Simulation summary

According to rev-vdW-DF2, a (001)-oriented intermetallic BaMgAg surface (Pnma) (9.0 Å thick film) (remark: doubtful) has an electronic DOS in a window of about ±0.2 eV centered on the Fermi energy of 0.737 states/eV per atom.
At the r2SCAN+rVV10 with HSE06 band edges level, CuGaS2(110)/HgCdTe2(112) [zincblende (110)] shows a valence band lineup (film measured from the substrate) of -0.401 eV and a conduction band lineup (film measured from the substrate) of 1.35 eV.
According to r2SCAN+rVV10, zinc gallium tin antimonide (ZnGaSnSb3) (Imm2) (at T = 600 K) has a 100 × F_cubic/F_harmonic at classical thermal displacements of 26, a four-phonon scattering as a percentage of all scattering of heat-carrying phonons of 26 and a wave-like tunneling share of κL in percent of 2.
At the r2SCAN+U level, calcium magnesium cobalt oxide (CaMg30CoO32) (P4/mmm) shows a shear modulus G of 128 GPa, a Young's modulus E of 306 GPa, a Poisson's ratio ν of 0.19, a mass density of 3.67 g/cm^3, a bulk modulus −V(∂P/∂V) of 165 GPa and a universal anisotropic index of 0.15.
At the r2SCAN+rVV10 with HSE06 band edges level, YAlO3(100)/BaSnO3(110) shows a valence band lineup (film measured from the substrate) of 0.193 eV and a conduction band lineup (film measured from the substrate) of 4.96 eV.
When GeO2 (phase not stated) is measured, the refractive index is 2.016 (at 589 nm, cation coordination 6, mean if anisotropic). At the HSE06+BSE level, GeO2 (P21) shows a lowest direct exciton binding energy of 1.043 eV and a refractive index at 589 nm including excitonic effects of 1.745.
Experimentally, Zn2BaAs2 (Pnma) has a volume of 23.19 Å³/atom (diffraction). At the hybrid DFT (HSE06) level, α-Zn2BaAs2 shows an average volume per atom of 23.4 Å3/atom.
According to r2SCAN with HSE06 band edges, substitutional nitrogen on the oxygen site (NO) in Ti2La2SiO9 (C2/m) (4i site at (0.47, 0, 0.81), under the growth conditions most favorable for the defect) has an energy of defect formation with the Fermi level at the gap centre of 1.98 eV.
In the lab, K2S2O6 (P321) shows a density of 2.277 g/cm³. At the DFT (r2SCAN) level, K2S2O6 (P321) shows a distance to the convex hull of 27 meV atom⁻¹, a cohesive energy (E_coh) of 4.24 eV atom⁻¹ and a mass density of 2.28 g/cm^3.
At the DFT (r2SCAN) level, CuBaO2Cl (Cmcm) shows a r2SCAN-calculated gap in the absence of spin-orbit effects of 1.23 eV.
At the DFT (r2SCAN) level, CeLi2SbSe4 (I-4m2) shows a magnetization M of 0.00 μB per atom.
According to hybrid DFT (HSE06), CaZrN2 (C2/c) has a computed Eg of 1.28 eV.
At the hybrid DFT (HSE06) level, ruthenium niobium oxide (RuNbO4) (I41md) shows a max. abs. magnetic moment per Ru atom (within atomic spheres) of 0.62 Bohr magnetons.
According to r2SCAN+rVV10, C16H14N8S2 (P21/c) has a C–H nearest-neighbor distance of 1.08 Å, a distance between nearest nitrogen atoms of 1.29 Å, a C–N nearest-neighbor distance of 1.33 Å, a distance between nearest carbon atoms of 1.38 Å and a C–S nearest-neighbor distance of 1.73 Å.
According to DFT (r2SCAN), intermetallic Sc4PtCu3 (R-3m) has a ħω_p of 4.46 eV, a root-mean-square Fermi velocity of 4.68 ×10⁵ m/s, a ρλ of 12.0 ×10⁻¹⁶ Ω m², a smallest principal plasma frequency of 4.40 eV, a largest intraband plasma frequency of 4.50 eV and a resistivity–mean free path product along the best axis of 11.9 ×10⁻¹⁶ Ω m².
At the r2SCAN+rVV10 level, AuPS4 (P-1) shows a distance to the convex hull of 0.0 meV atom⁻¹, a cohesive energy (E_coh) of 3.46 eV atom⁻¹, a mass density of 3.86 g/cm^3 and an energy of formation including the spin-orbit interaction of -0.187 eV atom⁻¹.
At the DFT (r2SCAN) level, lanthanum iridium zinc arsenide (La2Ir4ZnAs3) (P-4m2) shows a shear modulus G of 62.1 GPa, a Young's modulus E of 165 GPa, a Poisson's ratio ν of 0.33, a mass density of 12 g/cm^3, a bulk modulus −V(∂P/∂V) of 163 GPa and a universal anisotropic index of 0.14.
Experiment gives NpSn3 (Pm-3m) a volume of 24.77 Å³/atom (diffraction). According to optPBE-vdW, intermetallic NpSn3 (Pm-3m) has an average volume per atom of 25.8 Å3/atom.
At the hybrid DFT (HSE06) level, substitutional dysprosium on the strontium site (DySr) in orthorhombic antiperovskite Sr3SiO (Wyckoff 4c, x = 0.01, y = 0.25, z = 0.06) (remark: 4f levels left out) shows a transition level ε(+1/0) measured from the VBM of 0.70 eV and a transition level ε(+1/0) measured down from the CBM of 0.00 eV.
At the DFT (r2SCAN) level, Ga2AuPdMg2Li2 (P-4m2) shows a volume-normalised absorption cross-section of a small spherical particle in water over 400–700 nm of 31 μm²/μm³ and a volume-normalised absorption cross-section of a small spherical particle in water over 700–1350 nm of 1.7 μm²/μm³.
According to DFT (r2SCAN), Sc3TaRu4 (I4/mmm) has a ħω_p of 5.76 eV, a root-mean-square Fermi velocity of 7.01 ×10⁵ m/s, a ρλ of 11.1 ×10⁻¹⁶ Ω m², a smallest principal plasma frequency of 5.57 eV, a largest intraband plasma frequency of 5.86 eV and a resistivity–mean free path product along the best axis of 10.6 ×10⁻¹⁶ Ω m².
According to DFT (r2SCAN), cubic Laves phase Ru2La (remark: has imaginary modes) has a frequency of the most unstable phonon mode of -44 1/cm and a max. phonon frequency of 226 1/cm.
At the r2SCAN+U level, calcium manganese tungsten oxide (Ca3Mn2WO9) (P21/c) shows a formation energy of -2.72 eV atom⁻¹.
At the r2SCAN+U level, BaFe2O(BO3)2 (R32) shows a paramagnetic Curie–Weiss temperature of -703 K.
At the r2SCAN with HSE06 band edges level, a boron vacancy (VB) in BaCsB3O6 (P321) (6g site at (0.2, 0.58, 0.71)) shows a zero-phonon transition energy for electron capture by the q = 0 defect of 3.08 eV, a reorganisation energy λ for electron capture by a centre of charge 0 of 1.76 eV, a mean energy of the phonons coupled to electron capture by a center of charge 0 of 65 meV, a classical nonradiative multiphonon (NMP) barrier for electron capture in charge state 0 of 0.25 eV, a vertical emission energy for radiative electron capture by the 0 state of 1.32 eV and a PL FWHM (300 K, electron capture, initial charge 0) of 0.86 eV.
According to r2SCAN+rVV10, C8H18Cu3N12O6S2 (P-1) has a stiffness coefficient c11 of 27.2 GPa, a stiffness coefficient c12 of 7.1 GPa, a stiffness coefficient c13 of 10.3 GPa, a stiffness coefficient c22 of 34.2 GPa, a stiffness coefficient c23 of 5.4 GPa and a stiffness coefficient c33 of 28.6 GPa.
At the r2SCAN+rVV10 level, barium iron selenide (BaFe2Se3) (Pm) (at T = 300 K) shows a phonon thermal conductivity along the a axis of 0.30 W/m·K, a lattice thermal conductivity along the b axis of 0.81 W/m·K and a lattice thermal conductivity along the c axis of 0.34 W/m·K.
According to derived from AMSET without the carriers' screening of phonons (r2SCAN's bands fitted to HSE06's, with spin-orbit coupling), and from the phonons' Boltzmann equation (r2SCAN), YBiO4 (P2/c) has a figure of merit zT at 600 K and optimal hole doping, with κl scaled from its 300 K value of 0.050.
According to PET-OMAD-S+D3(BJ) (machine-learned potential), aluminum telluride (AlTe) (R-3m) has a lowest Γ-point phonon frequency excluding acoustic modes (imaginary reported as negative) of 34.25 1/cm, a Tr(κL)/3 at 300 K of 5.121 W/m·K, a lattice thermal conductivity perpendicular to the c axis at 300 K of 6.807 W/m·K, a c-axis phonon thermal conductivity κph at T = 300 K of 1.748 W/m·K and an average κL at 300 K (isotopically pure) of 5.271 W/m·K.
According to TASK, Al2GaSi4As3 (R3m) has a computed difference between the minimum direct gap and the fundamental gap with the TASK functional of 0.58 eV.
According to DFT (r2SCAN), gold silver germanide (Au2AgGe) (P4/mmm) has a L* (CIELAB colour) of 83, a redness (a*) of 0.00, a yellowness (b*) of -1 and a C* value in CIELAB color space of 1.
At the r2SCAN shifted to the HSE06 gap level, Zr2N2Te (Immm) shows a computed excess of the optical onset over the energy gap of 0.81 eV, an absorption threshold for vertical transitions at α = 10 μm⁻¹ of 2.90 eV, a linear absorption coefficient (direct transitions, 589 nm) of 1.1 per μm and an ideal solar cell efficiency for a 0.5 μm thick absorber with direct absorption only of 16.7 %.